Calculated properties

r²SCAN predicts that RbNaPH (P3m1) has a volume of 24.9 Å3/atom.
rVV10 gives C18H4F4N4S4 (P-1) a volume of 12.0 Å3/atom. In experiments on it, the volume is 12.15 Å³/atom (93 K, diffraction).
r²SCAN gives Mg2Cu3PtZn6 (Imm2) a volume of 15.1 Å3/atom.
r²SCAN+U+rVV10 predicts that CoSb2S2O4F12 (P-1) has a volume of 14.6 Å3/atom. In experiments on CoSb2S2O4F12 (P-1), the volume is 15.64 Å³/atom (diffraction).
r²SCAN gives Ti2RuNiAl2 (P-6m2) a volume of 14.3 Å3/atom.
HSE gives Cd2NiO2(OH)2 (R-3m) a volume of 10.4 Å3/atom.
r²SCAN gives ScTiW2 (Fm-3m) a volume of 16.9 Å3/atom.
r²SCAN gives CsMnHfS3 (Cmcm) a volume of 24.7 Å3/atom.
r²SCAN predicts that Ca4Ir6O19 (I23) has a volume of 12.9 Å3/atom.
r²SCAN predicts that Ga7S10 (R32) has a volume of 22.6 Å3/atom.
r²SCAN gives Ta2W3Pb (Cmmm) a volume of 17.6 Å3/atom.
r²SCAN predicts that HfMnCo2 (Fm-3m) has a volume of 13.8 Å3/atom.
r²SCAN predicts that LaScSi3 (Cmcm) has a volume of 20.2 Å3/atom.
r²SCAN predicts that Na2Li3IrO6 (C2/m) has a volume of 10.2 Å3/atom.
TM gives Pd3Au (Cmmm) a volume of 15.3 Å3/atom.
r²SCAN predicts that UNb3 (P2/m) has a volume of 18.6 Å3/atom.